BaRhGe in P4/nmm by r²SCAN+rVV10 => V$_{zz}$(Ba) -7.64 ×10²¹ V/m², EFG asymmetry parameter η at the Ba site 0.00, Ba quadrupolar coupling magnitude 43.6 MHz, highest nuclear quadrupole resonance frequency of barium 21.8 MHz, V$_{zz}$(Rh) 0.90 ×10²¹ V/m², EFG asymmetry parameter η at the Rh site 0.00
Sr2CaRuO6 in I4/m, -2.4% biaxial strain in the (001) plane by HSE12s => highest spin moment of any atom 1.224 μB, strain energy 12.09 meV per atom, mean in-plane stress σ$_∥$ (positive = tensile) -6.306 GPa
CaLaAl$_3$O$_7$ in Cmm2, 300 K by r²SCAN => force from third-order IFCs as % of that from second-order IFCs at classical thermal displacements 15, % of heat-carrying phonon scattering from 4ph processes 23, percentage contribution of tunneling to thermal conductivity 34
PtOF$_2$ in Pca2$_1$, Cl at the O position (ClO) by r²SCAN+rVV10 with HSE06 band edges (remark: further charges may be stable) => no-phonon line energy for hole trapping by the defect in charge state 0 1.57 eV, reorganization energy for hole capture by the q = 0 defect 0.21 eV, average phonon energy ⟨ħω⟩ for hole trapping at a defect of charge 0 49 meV, lower-bound Huang-Rhys factor for capture of a hole by the defect with charge 0 4.2, classical hole capture barrier (q = 0) 2.25 eV, emission peak energy for radiative hole capture in charge state 0 1.36 eV
Sc$_5$Ru$_6$Al in Immm by r²SCAN => absorption cross section per unit volume of a small sphere in water from 400 to 700 nm 17 μm²/μm³, absorption cross section per unit volume of a small sphere in water from 700 to 1350 nm 6.3 μm²/μm³
PbMgO3 in R3c by r²SCAN => shear modulus G 73 GPa, Young's modulus 186 GPa
Fr$_3$CsBr$_4$Cl$_4$ in Amm2 by PET-MAD-S 1.6 (machine-learned potential) => incompressibility 15 GPa
CmHAt$_2$ in P6$_3$/mmc by r²SCAN+rVV10 => average electron effective mass 43.00 m_e
LiCe$_2$CuO$_2$Te$_2$ in P$\bar{4}$m2 by r²SCAN => energy above the ground-state hull 9 meV per atom, cohesive energy (E$_{coh}$) 5.19 eV per atom, density ρ 6.48 g cm⁻³, formation enthalpy with spin-orbit coupling -2.231 eV per atom
Fe$_2$CoCuN in P4/mmm by r²SCAN => magnetization 1.52 T, electron spin polarisation at ε$_F$ -79 %
BaCaN$_{12}$ in Pm by PET-OMat-S (machine-learned potential) => average volume per atom 15.3 A^3/atom
CsCl-type AuZn by r²SCAN => shear modulus G 23 GPa, Young's modulus 64 GPa
CuFeO$_2$ in Pna2$_1$ by r²SCAN+U => maximum local moment m$_{max}$ 3.68 μB, magnetization 0.00 T, E(lowest non-FM order) − E(FM) -228.9 meV per magnetic atom; vs experimental value: CuFeO2 (delafossite, rhombohedral, R-3m): saturation moment per atom = 1.25 μB (powder, in a saturating field, 8 K, pulsed-field magnetization); CuFeO2 (R-3m): ordered moment = 4.4 μB (for Fe, by neutron diffraction)
La3Ir2Zn9 in Immm by r²SCAN => CIELAB lightness L* 79, CIELAB a* 0.00, b* coordinate in CIELAB colour space 3, chroma C* 3
KNaP$_3$ in Fmmm by r²SCAN => V$_{zz}$(K) -1.24 ×10²¹ V/m², EFG asymmetry parameter η at the K site 0.54, K quadrupolar coupling magnitude 1.81 MHz, highest nuclear quadrupole resonance frequency of potassium 0.946 MHz, V$_{zz}$(Na) 0.67 ×10²¹ V/m², EFG asymmetry parameter η at the Na site 0.07
KCuSc$_2$S$_4$ in Cmcm by r²SCAN => average electron effective mass 0.97 m_e